First-principles data

r²SCAN+rVV10 predicts that 2H-molybdenum disulphide has a formation energy from the elements of -1.0 eV/atom. Experiment gives it a formation enthalpy of -275.4 kJ/mol (298 K).

DFT-r2SCAN predicts that tetragonal MgPdPtZn [#119] has a K0 of 147 GPa.

HSE06 + SOC predicts that conduction electrons in monoclinic silver sulphite [#14] has a S at carrier concentration 1e+18 cm⁻³ and T = 300 K of -664 uV/K, a S at carrier concentration 1e+19 cm⁻³ and T = 300 K of -465 uV/K, a S at carrier concentration 1e+20 cm⁻³ and T = 300 K of -269 uV/K and a S at carrier concentration 1e+21 cm⁻³ and T = 300 K of -90 uV/K.

DFT-r2SCAN predicts that tetragonal La2Ni4AlP3 [#115] has a reflectivity (450 nm) of 42 %, a reflectivity (550 nm) of 45 %, a reflectivity (633 nm) of 41 % and a reflectivity (650 nm) of 41 %.

DFT-PBEsol predicts that B2 PdCu [#221] has an average volume per atom of 13 Å3/atom. As measured, PdCu (Pm-3m) has a volume of 13.34 Å³/atom (diffraction).

rMGGAC gives orthorhombic SrPbPI [#25] a R at 589 nm of 21.16 %, a real refractive index (589 nm) of 2.616, a k (589 nm) of 0.444, a real refractive index (193 nm) of 1.381 and a k (193 nm) of 1.205.

r²SCAN+U and HSE06 gives tetragonal BaSr2CrO5 [#140] a highest infrared-active longitudinal optical mode frequency of 796 cm⁻¹.

DFT-PBEsol gives hexagonal manganese diboride [#191] a unit cell dimension a of 2.987 Å, a lattice constant c of 2.881 Å, a density ρ of 5.710 g/cm³ and a ⟨dNN⟩ of 1.899 Å. Measurements on it find a = 3.008 Å (C32) and a density of 5.3 g/cm³ (hexagonal, 298 K).

DFT-r2SCAN gives LaPd2In2 [P21/m] an elastic constant C44 of 17.6 GPa, an elastic constant C55 of 17.1 GPa, an elastic constant C66 of 10.2 GPa, an elastic constant C15 of 9.3 GPa, an elastic constant C25 of 0.5 GPa and an elastic constant C35 of -4.0 GPa.

r²SCAN+rVV10 gives orthorhombic KTlBr4 [#52] a formation energy from the elements of -1.1 eV/atom.

DFT-r2SCAN predicts that Cr3CN2 [P-62m] has a density ρ of 6.77 g/cm³, a cohesive energy of 4.97 eV/atom and an electronic density of states at the Fermi level N(EF) of 0.354 per eV per atom.

r²SCAN with HSE06 band edges gives a Te atom occupying a Sb lattice site in hexagonal CaCuSb [#194] (defect formation energy minimized over growth conditions) an E_form (EF at midgap) of 1.66 eV.

r²SCAN + SOC gives tetragonal CoRh2Zn [#123] a Co orbital moment for magnetization along the a axis of 0.070 μB.

OFR2 predicts that rhombohedral Mg4YCu2 [#166] (remark: doubtful: it includes the strain energy of another functional's geometry) has a formation energy from the elements of -0.1 eV/atom.

DFT-r2SCAN gives cubic MgCoRuSi [#216] (remark: metallic, and in good metals electrons carry most of the heat) an electronic thermal conductivity from the Wiedemann–Franz law at 300 K of 170 W m⁻¹ K⁻¹, a K/μ of 1.66, a vl of 6.56 km s⁻¹, a transverse wave speed cT of 3.79 km s⁻¹, an average sound velocity of 4.21 km s⁻¹, a θ_Debye of 542 K and a κL,min of 1.5 W m⁻¹ K⁻¹.

DFT-r2SCAN gives monoclinic MnAl2 [#15] a Vzz at the Mn nucleus of -2.48 ×10²¹ V/m², an EFG asymmetry (Mn) of 0.04, a magnitude of CQ(Mn) of 19.8 MHz and a highest ν_NQR(Mn) of 5.94 MHz.

r²SCAN+U predicts that rhombohedral molybdenum sesquioxide [#167] has a phonon free energy Fph(50 K) of 67 meV atom⁻¹, a phonon free energy Fph(100 K) of 66 meV atom⁻¹, a phonon free energy Fph(200 K) of 58 meV atom⁻¹, a phonon free energy Fph(298 K) of 43 meV atom⁻¹, a phonon free energy Fph(600 K) of -39 meV atom⁻¹ and a phonon free energy Fph(1000 K) of -203 meV atom⁻¹.

DFT-HSE06 gives monoclinic LaSeO3H [#11] a mean bond length between the H site and its 2 nearest neighbours of 2.344 Å.

r²SCAN + SOC gives orthorhombic Ta2FeB2 [#71] a spin magnetization of 0.42 T.

r²SCAN+rVV10 gives Heusler Ru2MnGa [Fm-3m] a formation energy from the elements of -0.3 eV/atom.

r²SCAN+rVV10 predicts that orthorhombic CsNd2Ag3Te5 [#63] has a modulus of rigidity (G) of 19.2 GPa, a Young's modulus E of 49.0 GPa, a ν of 0.28, a density ρ of 6.55 g/cm³, an incompressibility K of 36.4 GPa and a universal anisotropy index A^U of 0.30.

DFT-r2SCAN gives orthorhombic TaCo [#62] a density of states at the Fermi level of 0.34 per eV per atom.

r²SCAN + SOC predicts that positive charge carriers (holes) in rhombohedral ordered Zr0.75Ti0.25S2 [#166] (remark: The undoped crystal's own electrons and holes change the coefficient by 10 μV/K or more up to 10¹⁸ per cm³ at 600 K and up to 10¹⁹ at 900 K, and the second set's often at heavier doping and lower temperature too. Those values hang on the gap, and on giving electrons and holes the same relaxation time. r2SCAN usually makes a gap too narrow. HSE06 gives these bands a gap of 1.28 eV) has a S at carrier concentration 1e+18 cm⁻³ and T = 300 K of 614 uV/K, a S at carrier concentration 1e+19 cm⁻³ and T = 300 K of 416 uV/K, a S at carrier concentration 1e+20 cm⁻³ and T = 300 K of 219 uV/K and a S at carrier concentration 1e+21 cm⁻³ and T = 300 K of 62 uV/K.

DFT-r2SCAN gives SrHf7O15 [P-1] an incompressibility K of 159 GPa.

DFT-r2SCAN predicts that orthorhombic TiW [#65] has an elastic constant C44 of 61.9 GPa, an elastic constant C55 of 28.8 GPa and an elastic constant C66 of 71.2 GPa.

a hybrid's calculation of manganese's light (HSE06 ΔSCF on r²SCAN+U's structure, scaled to measurement) gives orthorhombic calcium zirconium oxide [#62] a photon energy of Mn(II) emission of 1.882 eV.

r²SCAN+U gives Rb4MnF6 [R-3c] a modulus of rigidity (G) of 16.1 GPa, a Young's modulus E of 41.1 GPa, a ν of 0.28, a density ρ of 3.97 g/cm³, an incompressibility K of 30.8 GPa and a universal anisotropy index A^U of 0.24.

DFT-r2SCAN predicts that tetragonal ScHfCoZn [#99] has a net magnetization of 0.2 μB/atom.

DFT-r2SCAN gives rhombohedral rubidium beryllium fluoroborate [#155] (T = 300 K) an a-axis lattice thermal conductivity of a single 100 nm grain of 4.3 W m⁻¹ K⁻¹, a phonon thermal conductivity in the b direction inside one 100 nm grain of 4.3 W m⁻¹ K⁻¹ and a lattice thermal conductivity along the c axis within a single 100 nm grain of 1.0 W m⁻¹ K⁻¹.

DFT-r2SCAN gives tetragonal Sc2Ni4Pd2B [#123] an elastic constant C11 of 280 GPa, an elastic constant C12 of 112 GPa, an elastic constant C13 of 125 GPa, an elastic constant C33 of 247 GPa, an elastic constant C44 of 47.0 GPa and an elastic constant C66 of 44.9 GPa.

DFT-r2SCAN gives SrCa6La [C2/m] an average volume per atom of 45 Å3/atom.

HISS predicts that rhombohedral Ga2NAs [#160] (under an applied pressure of 12 GPa) has a computed band-gap energy of 0.0 eV.